LiIrF6 (lithium iridium fluoride) [R-3] was studied in r2SCAN, where its occupation n_5d per Ir atom equals 6.0, its barycentre of the filled part of the Ir 5d band referenced to the valence band edge E_v equals -4.84 eV, its occupation n_2p per F atom equals 5.5 and its barycentre of the filled part of the F 2p band referenced to the valence band edge E_v equals -4.35 eV.

PrAg2In [Fm-3m] was studied in r2SCAN, where its volume equals 22.6 Å³/atom. Experimentally, it has a volume of 22.13 Å³/atom (diffraction).

Within r2SCAN+rVV10, K6InTe4Cl [P63mc] (at 300 K) is found to have a κ_ph of 0.38 W/m·K, a lattice thermal conductivity κ_l in the absence of isotopic disorder of 0.38 W/m·K, a phonon thermal conductivity κ_ph in grains of size 100 nm of 0.33 W/m·K, a phonon thermal diffusivity D_ph of 0.34 mm²/s, a constant-volume heat capacity of 1.11 MJ/(m³ K) and a C_v-weighted anharmonic phonon linewidth as % of frequency of 5.9.

Ta3Be2B4 (tantalum beryllium boride) [C2/m] was studied in r2SCAN, where its electronic density of states at the Fermi level N(E_F) equals 0.17 per eV per atom.

Within HSE06, the (0001) surface of ScTi3In3 [P63/m] (7.0 Å film) is found to have a calculated VBM–CBM gap of 0.00 eV.

Within r2SCAN, CuCdInS3 (copper cadmium indium sulfide) [Cm] is found to have a lowest zone-center optical phonon frequency (negative if imaginary) of 54.69 cm-1.

Within r2SCAN, Ba2Pt3AuIn4 intermetallic [P-4m2] is found to have a ΔE_f of -0.76 eV/atom.

Sr2NbSnO6 (strontium niobium tin oxide) [I4/m] was studied in PBEsol+DMFT, where its maximum dynamically screened moment of a d shell in the paramagnetic state equals 0.606 Bohr magnetons, its largest instantaneous d-shell magnetic moment equals 1.465 Bohr magnetons and its quasiparticle mass enhancement equals 1.956.

A Mg-for-Cu substitution (Mg_Cu) in alpha-CuAlCl4 (defect formation energy minimized over growth conditions) was studied in r2SCAN with HSE06 band edges, where its ΔH_f (E_F = E_VBM + E_g/2) equals 2.18 eV.

Within r2SCAN, Sr2RhAg intermetallic [P2_1/m] is found to have a color coordinate L* of 76, an a* of 0.00, a colour coordinate b* of 2 and a C*_ab of 2.

the AlSr/ZrO2 interface was studied in r2SCAN with HSE06 band edges (remark: a learned potential made the glass; doubtful), where its p-type barrier height equals 4.426 eV.

Within r2SCAN, the (0001) surface of Sr2Mg(CO3)3 [P31c] (remark: perhaps lowered by a distortion) is found to have a surface formation energy of 0.68 J/m^2.

WMo3 intermetallic [P2/m] was studied in r2SCAN, where its bulk elastic modulus equals 285 GPa.

A pair made of a N-for-O substitution and an O-site vacancy (N_O–V_O) in InGaZnO4 (indium gallium zinc oxide) [P2/m] (ordered alloy) was studied in r2SCAN (remark: N_O–v_O(+6) may not be converged; N_O(+4) may not be converged), where its association energy (positive = bound) for N_O⁴⁺ + V_O²⁺ → (N_O–V_O)⁶⁺ equals -1.71 eV.

RbKBeBr4 (rubidium potassium beryllium bromide) [P2_1/m] was studied in r2SCAN+rVV10, where its main component V_zz of the EFG tensor at Rb equals 1.17 ×10²¹ V/m², its Rb-site field-gradient asymmetry parameter equals 0.04, its magnitude of the Rb quadrupole coupling constant equals 3.76 MHz, its maximum rubidium nuclear quadrupole resonance (NQR) frequency equals 1.88 MHz, its main component V_zz of the EFG tensor at K equals -1.13 ×10²¹ V/m² and its K-site field-gradient asymmetry parameter equals 0.85.

Within r2SCAN, SrCa2SSe2 [Immm] (-3.6% biaxial strain in (001), no Poisson relaxation) (remark: without LO-TO splitting) is found to have a highest optical phonon frequency at Γ of 274 cm-1.

Cr3Si-type Mo3Pt was studied in r2SCAN+DMFT at 600 K with a fixed double counting, paramagnetic, where its paramagnetic DMFT band gap equals 0.0 eV, its DMFT mass renormalization equals 1.11, its DMFT-calculated electronic heat capacity coefficient per f.u. equals 10.9 mJ/(mol K²), its instantaneous local moment (DFT+DMFT) equals 1.765 Bohr magnetons and its DMFT local moment m_loc on long timescales equals 0.09 Bohr magnetons. Measurements on Mo3Pt (Pm-3n) find a band gap of 0 eV (A15, a metal, no gap).

perovskite InCrO3 (T = 600 K) was studied in r2SCAN+U, where its lattice thermal conductivity κ_L of an individual 100 nm crystallite along the a axis equals 2.1 W/m·K, its b-axis lattice thermal conductivity of a single 100 nm grain equals 1.9 W/m·K and its lattice thermal conductivity along the c axis within a single 100 nm grain equals 1.8 W/m·K.

Sr3ZnRu2O9 (strontium zinc ruthenium oxide) [P-3m1] was studied in r2SCAN, where its main component V_zz of the EFG tensor at Zn equals -0.087 ×10²¹ V/m², its Zn-site field-gradient asymmetry parameter equals 0.00, its magnitude of the Zn quadrupole coupling constant equals 0.257 MHz, its maximum zinc nuclear quadrupole resonance (NQR) frequency equals 0.077 MHz, its main component V_zz of the EFG tensor at Ru equals -0.44 ×10²¹ V/m² and its Ru-site field-gradient asymmetry parameter equals 0.00.

Within r2SCAN+rVV10, the CaF2-type NiSi2 (110)/hexagonal Nb2AlC (0001) interface is found to have a W_sep of 4.43 J/m^2, a shortest interfacial contact distance of 2.51 Å and a contact potential difference V_CPD of -0.08 eV.

Within r2SCAN, Hf3NbN [Pm-3m] is found to have a volume of 17.6 Å³/atom.

the body-centered cubic Nb (110)/orthorhombic BaZnOS (110) contact, coincidence cell 3 was studied in r2SCAN+rVV10 with HSE06 band edges (remark: this method failed a lab check: a barrier's change between two metals on one substrate), where its n-type barrier height equals 1.19 eV and its p-type barrier height equals 2.19 eV.

Within r2SCAN+U+rVV10, Cs2CdMnCl6 [Fm-3m] is found to have an E_hull of 2 meV/atom and a volumetric mass density of 3.92 g cm⁻³.

Within r2SCAN, GaAlSn [P21/m] is found to have an occupation n_4s per Ga atom of 1.2, a gallium 4s band centre (filled states only, Fermi level at zero) of -5.65 eV, an occupation n_4p per Ga atom of 2.0, a gallium 4p band centre (filled states only, Fermi level at zero) of -4.37 eV, an occupation n_3p per Al atom of 1.9 and an aluminum 3p band centre (filled states only, Fermi level at zero) of -4.20 eV.